First-principles data

At the r2SCAN level, In3GaAl6As6Sb4 (space group C2) (+2% uniaxial strain along [100]) shows an atomic volume of 27.3 A^3/atom.
According to r2SCAN, MgTa2N3 (space group P6_3/mcm) has an atomic volume of 10.2 A^3/atom.
At the MACE-MPA-0 (machine-learned potential) level, TiSiO4 (space group I-4) (+3% biaxial strain parallel to (001)) shows an atomic volume of 20.3 A^3/atom.
At the r2SCAN level, MgCoGeH (space group P4/nmm) (non-spin-polarized) shows an atomic volume of 12.5 A^3/atom.
According to r2SCAN, HfRh4Zn2In (space group P4/mmm) has an atomic volume of 15.0 A^3/atom.
At the r2SCAN+rVV10 level, BaSr3P2Br2 (space group Cm) shows an atomic volume of 32.7 A^3/atom.
At the r2SCAN level, Ba2Pd6AgSb (space group C2/m) shows an atomic volume of 23.3 A^3/atom.
At the r2SCAN level, SrIn2Sn (space group P2_1/m) shows an atomic volume of 31.2 A^3/atom.
At the r2SCAN level, KNa2TlCl4 (space group P2/m) shows an atomic volume of 26.9 A^3/atom.
At the HSE06 level, C15 ZrV2 shows an atomic volume of 17.7 A^3/atom. When ZrV2 (Fd-3m) is measured, the volume is 17.23 Å³/atom (diffraction).
According to r2SCAN, IrPtGa2 (space group P4/mmm) has an atomic volume of 14.4 A^3/atom.
At the PBEsol level, AuInTe2 (space group I-42d) shows an atomic volume of 32.6 A^3/atom.
According to r2SCAN+D3(BJ)-ATM, CsSbCl6 (space group R-3) (+2.4% biaxial strain in the (0001) plane) has an atomic volume of 30.8 A^3/atom.
At the r2SCAN level, Pt5InAs (space group P4/mmm) shows an atomic volume of 16.4 A^3/atom.
At the r2SCAN level, CrNi9Ga2 (space group P4/mmm) shows an atomic volume of 11.0 A^3/atom.
According to r2SCAN, Ho8Mg5Ni6 (space group P4/mbm) has an atomic volume of 22.0 A^3/atom.
At the MACE-MPA-0 (machine-learned potential) level, CuPdP (space group P4/nmm) shows an atomic volume of 13.6 A^3/atom.
According to r2SCAN+rVV10, Rb2Ag2BaI6 (space group C2/m) has an atomic volume of 45.7 A^3/atom.
According to r2SCAN+rVV10, Cu2BeGeTe4 (space group I-4) has an atomic volume of 25.2 A^3/atom.
According to r2SCAN, Be2ZnAs2 (space group P-4m2) has an atomic volume of 16.7 A^3/atom.
At the r2SCAN level, Sc12Cu6In (space group Im-3) shows an atomic volume of 20.1 A^3/atom.
According to r2SCAN, Y2AgAu3 (space group P4mm) has an atomic volume of 21.0 A^3/atom.
According to r2SCAN, MgCrO4 (space group Cmcm) has an atomic volume of 12.1 A^3/atom. Experimentally, it has a volume of 11.78 Å³/atom (diffraction).
According to LDA, Cd4Cl3FAt4 (space group I-42m) has an atomic volume of 27.2 A^3/atom.
At the r2SCAN level, Mn3S4 (space group P-1) shows an atomic volume of 18.3 A^3/atom.
At the r2SCAN level, Eu2SiS4 (space group P2_1/m) shows an atomic volume of 23.7 A^3/atom. In experiments on it, the volume is 23.94 Å³/atom (diffraction).
At the HSE06 level, Cu3Si2AsSe4 (space group Cm) shows an atomic volume of 21.0 A^3/atom.
At the r2SCAN+rVV10 level, Cu2CrSe4 (space group P-42m) shows an atomic volume of 22.3 A^3/atom.
According to SOGGA, CaAgBi2 (space group P4/nmm) has an atomic volume of 25.7 A^3/atom.
At the HSE06 level, CaPb2Ti3O9 (space group Cmmm) (at 4.5 GPa) shows an atomic volume of 11.6 A^3/atom.
At the PBEsol level, HfNb2C3 (space group P-3m1) shows an atomic volume of 11.4 A^3/atom.
At the r2SCAN+rVV10 level, Ba2AuAs (space group R3m) shows an atomic volume of 37.2 A^3/atom.